Ionization energy
- erbium: 589 kJ/mol
- strontium: 549 kJ/mol
- dysprosium: 573 kJ/mol
- praseodymium: 528 kJ/mol
- lutetium: 524 kJ/mol
- antimony: 831 kJ/mol